Measurements on OsSe2 (Pa-3) find a volume of 17.52 Å³/atom (diffraction).
Q: What does r2SCAN meta-GGA give for pyrite-type osmium diselenide?
A: The volume is 18 Å³/atom.

Task: estimate the r2SCAN+rVV10 result for Cs2RbNbBr8 in P2/m.
Answer: electron density of states mass 6.4 m_e, effective density of conduction states at 300 K 4.1e+20 per cm³, distance to the next conduction band 0.01 eV, hole mass 4.8 m_e, hole density of states mass 5.4 m_e and effective density of valence states at 300 K 3.2e+20 per cm³

Task: estimate the HSE06 hybrid DFT result for BiCu2BS4 in P3121.
Answer: theoretical least direct gap 1.62 eV

Q: What does r2SCAN meta-GGA give for Ca3CuRhO6 in C2/c?
A: The rms displacement at 298 K (Rh, a) is 0.059 Å, the rms displacement at 298 K (Rh, b) is 0.062 Å, the rms displacement at 298 K (Rh, c) is 0.054 Å, the rms displacement at 298 K (O, a) is 0.085 Å, the rms displacement at 298 K (O, b) is 0.097 Å and the rms displacement at 298 K (O, c) is 0.081 Å.

Q: What does DFT (PBEsol) give for Sn2ZrPbO6 in P4mm?
A: The volume is 14 Å³/atom.

Q: What does r2SCAN meta-GGA give for Nb18P3O50 in P1?
A: The volume is 14 Å³/atom.

Task: estimate the r2SCAN+rVV10 result for PbI2(0001) (P63mc) [4H polytype] on top of RbSmO2(0001) (R-3m), coincidence cell 2.
Answer: work of separation 0.198 J/m², shortest distance across 3.57 Å and interface dipole 2.18 eV

Task: estimate the r2SCANh result for skutterudite CeRu4Sb12.
Answer: formation energy -0.5 eV/atom

Q: What does r2SCAN meta-GGA give for ZnAl6SiN8 in P-42m?
A: The lowest optical phonon at the zone centre (negative if imaginary) is 177.3 cm⁻¹, the mean lattice thermal conductivity at 300 K is 62.07 W/(m K), the lattice thermal conductivity across the c axis at 300 K is 65.57 W/(m K), the lattice thermal conductivity along the c axis at 300 K is 55.08 W/(m K) and the mean lattice thermal conductivity at 300 K with a single isotope of each element is 64.97 W/(m K).

Q: What does r2SCAN shifted to the HSE06 gap give for Na3Ta3WN8 in R-3m?
A: The theoretical onset above band gap is 0.18 eV, the onset of direct absorption at 10 per μm is 2.23 eV, the direct absorption at 589 nm is 2.2 per μm and the efficiency of an ideal solar cell 0.5 μm thick by direct absorption is 19.2 %.

Task: estimate the r2SCAN+U result for Ag2Mn3(P2O7)2 in P-1.
Answer: hole mass (at 10° from [111]) 35 m_e

Task: estimate the r2SCAN meta-GGA result for YAg7Ga5 in Imm2.
Answer: absorption of a small sphere in water (400 to 700 nm) 14 μm²/μm³ and absorption of a small sphere in water (700 to 1350 nm) 3.0 μm²/μm³

Task: estimate the vdW-DF2 result for the (100) Ir3Pt surface in I4/mmm (7.7 Å thick layer).
Answer: density of states within about 0.2 eV of the Fermi level 1.449 states/eV per atom

Task: estimate the r2SCAN+rVV10 result for GaCr3Te6 in P3m1.
Answer: volume 27 Å³/atom

Task: estimate the r2SCAN+U result for Li5Ni3Mn2O10 in P-1.
Answer: theoretical least direct gap 0.68 eV

Q: What does r2SCAN with spin–orbit coupling give for Mn2PdCuN in P4/mmm?
A: The orbital moments (spins along c, Cu) is 0.005 μB and the orbital moments (spins along a, Cu) is 0.000 μB.

Task: estimate the r2SCAN+rVV10 result for C20H10F6 in C2/c.
Answer: mean Bader charge (C) 0.17 e, mean Bader charge (H) 0.06 e and mean Bader charge (F) -0.67 e

Task: estimate the M08-SO result for CoSr2I6 in C2/m.
Answer: largest spin moment on one atom 2.677 μB

Task: estimate the r2SCAN+U result for MgMnV4O12 in P1.
Answer: electron density of states mass 6.1 m_e, effective density of conduction states at 300 K 3.8e+20 per cm³, distance to the next conduction band of its spin 0.07 eV, distance to the conduction bottom of the other spin 0.30 eV, hole mass 3.7 m_e and hole density of states mass 3.8 m_e

Q: What does r2SCAN+rVV10 give for SrCaMgSbAs in Cmc21?
A: The field gradient Vzz (Sr) is 4.41 ×10²¹ V/m², the field gradient's asymmetry (Sr) is 0.37, the quadrupole coupling size (Sr) is 32.5 MHz, the highest NQR line (Sr) is 5.36 MHz, the field gradient Vzz (Ca) is 1.17 ×10²¹ V/m² and the field gradient's asymmetry (Ca) is 0.67.

Q: What does r2SCAN meta-GGA give for AlGe in Cm?
A: The reflectance (450 nm) is 55 %, the reflectance (550 nm) is 48 %, the reflectance (633 nm) is 49 % and the reflectance (650 nm) is 50 %.

Q: What does r2SCAN meta-GGA give for β-zinc oxalate?
A: The electrons per atom (filled shells, Zn 3d) is 10, the band centre from the valence band top (filled shells, Zn 3d) is -4.33 eV, the electrons per atom (filled shells, C 2p) is 1.8, the band centre from the valence band top (filled shells, C 2p) is -6.81 eV, the electrons per atom (filled shells, O 2p) is 4.8 and the band centre from the valence band top (filled shells, O 2p) is -3.90 eV.

Task: estimate the r2SCAN+rVV10 with HSE06 band edges result for Mn on Sr's site in SrAu2S2 in I41/amd.
Answer: unpaired electrons (charge +1) 4 and unpaired electrons (charge 0) 5

Task: estimate the r2SCAN+rVV10 result for Cu2As4S3Cl2 in P21/m.
Answer: hole density of states mass 6.9 m_e, effective density of valence states at 300 K 4.6e+20 per cm³ and distance to the next valence band 0.00 eV

Task: estimate the r2SCAN meta-GGA result for Sc6RhAu5 in Cmmm.
Answer: elastic constant (C11) 178 GPa, elastic constant (C12) 89.6 GPa, elastic constant (C13) 101 GPa, elastic constant (C22) 168 GPa, elastic constant (C23) 90.0 GPa and elastic constant (C33) 163 GPa

Q: What does r2SCAN+rVV10 with HSE06 band edges give for the MgF2(100) (P42/mnm)/PrN(100) (Fm-3m) interface (remark: 4f levels left out)?
A: The valence offset (film less substrate) is -7.77 eV and the conduction offset (film less substrate) is 1.45 eV.

Task: estimate the r2SCAN meta-GGA result for ScZr2Ru5Si2 in P4/mbm.
Answer: interband ε2 (3 eV) 19 and interband ε2 (5 eV) 14

Q: What does r2SCAN with spin–orbit coupling give for MgTaCo4 in F-43m?
A: The orbital moments (spins along a, Mg) is -0.003 μB, the orbital moments (spins along a, Ta) is -0.014 μB and the orbital moments (spins along a, Co) is 0.082 μB.

Task: estimate the r2SCAN meta-GGA result for Ca6Ge2N in P21/c.
Answer: mean Bader basin volume (Ca) 16.5 Å³, mean Bader basin volume (Ge) 52.9 Å³ and mean Bader basin volume (N) 19.6 Å³

Task: estimate the r2SCAN meta-GGA result for TiV8Mo3 in P3m1.
Answer: formation energy 0.0 eV/atom

Task: estimate the HSE06 hybrid DFT result for Ga3InP3Sb in Amm2.
Answer: volume 24 Å³/atom

Task: estimate the r2SCAN meta-GGA result for ErAu2In in Fm-3m.
Answer: states at Fermi level with spin-orbit coupling 0.37 per eV per atom